thortveitite-type In2Si2O7 by DFT (r2SCAN) => shear modulus 69 GPa, Young's modulus 182 GPa
ScAuGe (P-62m) by DFT (r2SCAN) => states at Fermi level with spin-orbit coupling 0.17 per eV per atom
WMo7O24 (Cm) by r2SCAN+U => net magnetic moment 0.00 μB per atom
Ge3Se2S (C2/m) by HSE06+D3 => volume 20.3 Å³ per atom
AcH2Br (P-3m1) by hybrid DFT (HSE06) => computed least direct gap 4.31 eV, computed band gap with spin-orbit coupling 3.71 eV, computed least direct gap with spin-orbit coupling 4.23 eV
Pt2Si/BeTe(001) interface by DFT (r2SCAN) => interface energy 0.80 J/m²
MgHg3Te4 (I-42m), p-type conduction by r2SCAN with spin–orbit coupling (remark: The undoped crystal's own electrons and holes change the coefficient by 10 μV/K or more up to 10¹⁸ per cm³ at 300 K, up to 10¹⁹ at 600 K and up to 10¹⁹ at 900 K, and the second set's often at heavier doping and lower temperature too. Those values, of which some even have their sign reversed, hang on the gap, and on giving electrons and holes the same relaxation time. r2SCAN usually makes a gap too narrow. HSE06 gives these bands a gap of 0.54 eV) => Seebeck coefficient at 300 K (doping 1e+18 per cm³) 442 μV/K, Seebeck coefficient at 300 K (doping 1e+19 per cm³) 266 μV/K, Seebeck coefficient at 300 K (doping 1e+20 per cm³) 103 μV/K, Seebeck coefficient at 300 K (doping 1e+21 per cm³) 31 μV/K
La2Ti2SiO9 (C2/m) by r2SCAN shifted to the HSE06 gap => refractive index at 589 nm (at 7° from c) 2.04, refractive index at 589 nm (nearly perpendicular to the bc plane) 2.13, refractive index at 589 nm (along b) 2.15
LuGa4AlP6 (P3m1) by DFT (r2SCAN) => formation energy -0.63 eV per atom
CsCo(SeO4)2 (P-1) by r2SCAN+U => mean electron effective mass 6.20 electron masses
Fr2PtPo2 (Immm) by r2SCAN+rVV10 shifted to the HSE06 gap => refractive index at long wavelengths 2.78, electronic permittivity 7.70, refractive index at 589 nm 3.66, birefringence at long wavelengths 0.816, birefringence at 589 nm 1.980, onset of direct absorption at 1 per μm 1.85 eV
La2AuZn2 (C2/m) by DFT (r2SCAN) (remark: metallic, and in good metals electrons carry most of the heat) => bulk over shear modulus 2.93, longitudinal sound speed 3.10 km/s, transverse sound speed 1.50 km/s, mean sound speed 1.69 km/s, Debye temperature 172 K, minimum lattice thermal conductivity 0.40 W/(m K)
CdZnGe2P4 (I-4) by hybrid DFT (HSE06) => volume 21.3 Å³ per atom
HfGeSe (P4/nmm) by HSE06 with spin–orbit coupling => undoped carriers of each sign (300 K) 1.5e+20 per cm³, undoped carriers of each sign (600 K) 2.3e+20 per cm³, undoped carriers of each sign (900 K) 3.5e+20 per cm³
NiRhO4 (P2/m) by r2SCAN+U => resistivity times mean free path along worst axis 24.8 ×10⁻¹⁶ Ω m², spin polarisation of current -37 %
Mg2SnSiAs4 (I-4), V(Mg), Wyckoff 2c, x = 0, y = 0.5, z = 0.25 by r2SCAN+rVV10 with HSE06 band edges (remark: further charges may be stable) => emission width at 300 K (electron capture at charge +2) 0.32 eV
PbGe2O6 (P-31m) by DFT (r2SCAN) => density 7.67 g/cm³, energy above competing phases 5 meV/atom, cohesive energy 4.61 eV/atom
ZrCrB4 (Cmmm) by DFT (r2SCAN) => elastic constant (C44) 222 GPa, elastic constant (C55) 220 GPa, elastic constant (C66) 230 GPa
Na2PuSbS4 (P2/m) by hybrid DFT (HSE06) => computed band gap 1.78 eV
La2PtCuGe4 (Amm2) by DFT (r2SCAN) => states at the Fermi level 0.31 per eV per atom
ScHSSe (Cmc21) by r2SCAN+D3(BJ) => volume 21.5 Å³ per atom
Ba2SrAl2As4 (C2/m), holes by HSE06 with spin–orbit coupling => Seebeck coefficient at 300 K (doping 1e+18 per cm³) 512 μV/K, Seebeck coefficient at 300 K (doping 1e+19 per cm³) 316 μV/K, Seebeck coefficient at 300 K (doping 1e+20 per cm³) 146 μV/K, Seebeck coefficient at 300 K (doping 1e+21 per cm³) 37 μV/K
BaMgBiH (P4/nmm) by hybrid DFT (HSE06) => elastic constant C13 21.76 GPa, elastic constant C33 30.28 GPa, elastic constant C44 27.98 GPa, Poisson's ratio (Hill average) 0.214, longitudinal speed of sound in a polycrystal 3.201 km/s, transverse speed of sound in a polycrystal 1.930 km/s
Ag2P3 (C2/m) by DFT (r2SCAN) => energy above hull 14 meV/atom, cohesive energy 3.21 eV/atom, density 5.24 g/cm³ [experiment: Ag2P3 (phase not stated): density 4.63 g/cm³ (293 K)]
Mn3NbO8 (Cc) by r2SCAN+U => bulk over shear modulus 2.03, longitudinal sound speed 6.66 km/s, transverse sound speed 3.63 km/s, mean sound speed 4.05 km/s, Debye temperature 540 K, minimum lattice thermal conductivity 1.6 W/(m K)
MoF3 (Pm-3m) by DFT (r2SCAN) => volume 17.3 Å³ per atom [experiment: volume 14.81 Å³/atom (diffraction)]
amorphous AlTaO4 on Ge7Sn by DFT (r2SCAN) (remark: a learned potential made the glass; this method failed its lab check) => insulator density 5.260 g/cm³, insulator's optical permittivity 3.216
KNpBr6 (C2/m) by hybrid DFT (HSE06) => computed least direct gap 1.88 eV
FrSeF6 (R-3m) by DFT (r2SCAN) => energy above hull 29 meV/atom, density 4.48 g/cm³, formation energy with spin-orbit coupling -2.069 eV/atom
C7H8O3 (P-1) by r2SCAN+rVV10 => energy above hull 227 meV/atom, cohesive energy 4.85 eV/atom, density 1.50 g/cm³
Cu2UBr6 (C2/c) by r2SCAN+rVV10 => energy above hull 0.0 meV/atom, cohesive energy 3.63 eV/atom, density 5.35 g/cm³, formation energy with spin-orbit coupling -1.049 eV/atom
CaAl2O4 (P21/m), +1.6% biaxial strain in the (001) plane, other dimensions held by HSE06+BSE => refractive index at 589 nm with excitons 1.847 [experiment: unstrained CaAl2O4 (P21/c): refractive index 1.643 (at 589 nm)]